Calculations on orthorhombic Ag8SnSe6 in Pmn21 with hybrid DFT (HSE06) yield a calculated lowest direct bandgap of 0.84 eV, a calculated band gap in the presence of spin-orbit coupling of 0.80 eV and a calculated lowest direct bandgap including spin-orbit interaction of 0.80 eV. When it is measured, the band gap is 0.82 eV and the band gap is 0.8 eV (powder, optical absorption).
With hybrid DFT (HSE06), we obtain for monoclinic K2ThBr6 in P21/c a calculated lowest direct bandgap of 5.57 eV, a calculated band gap in the presence of spin-orbit coupling of 5.46 eV and a calculated lowest direct bandgap including spin-orbit interaction of 5.47 eV.